{"formula": "FeCu3C6N6", "sg": "No. 162", "case": "-1.5% biaxial strain in the (11-20) plane", "xc": "PBEsol", "remark": "doubtful", "atomic volume [Å³/atom]": 16.4}
{"formula": "Ag7CuZn16Ga8S32", "sg": "No. 121", "xc": "r2SCANh", "atomic volume [Å³/atom]": 20.3}
{"formula": "BaSn2Sb2", "sg": "No. 166", "xc": "r2SCAN+rVV10", "atomic volume [Å³/atom]": 34.0}
{"formula": "TaWNiAl", "sg": "No. 216", "xc": "r2SCAN+rVV10", "atomic volume [Å³/atom]": 14.8}
{"formula": "Sc4Mg5Ni2", "sg": "No. 10", "xc": "r2SCAN", "atomic volume [Å³/atom]": 21.2}
{"formula": "MgZnO2", "sg": "Cm", "xc": "r2SCAN", "atomic volume [Å³/atom]": 11.8}
{"formula": "CsCl-type TmAu", "measured": "volume 21.80 Å³/atom (diffraction)", "xc": "optB88-vdW", "atomic volume [Å³/atom]": 22.1}
{"formula": "Pd4Ag3Sb", "sg": "No. 139", "xc": "r2SCAN", "atomic volume [Å³/atom]": 16.5}
{"formula": "Lu8CrGe3O20", "sg": "No. 1", "xc": "r2SCAN", "atomic volume [Å³/atom]": 13.4}
{"formula": "NbCo2", "sg": "No. 194", "case": "-3% biaxial strain in the (10-10) plane", "measured": "unstrained NbCo2 (Fd-3m): volume 12.95 Å³/atom (diffraction)", "xc": "PET-OMat-S (machine-learned potential)", "atomic volume [Å³/atom]": 12.2}
{"formula": "Cs2Ba2(CO3)3", "sg": "No. 199", "xc": "r2SCAN", "atomic volume [Å³/atom]": 17.4}
{"formula": "Ag2F5", "sg": "No. 2", "measured": "volume 13.96 Å³/atom (diffraction)", "xc": "r2SCAN", "atomic volume [Å³/atom]": 13.9}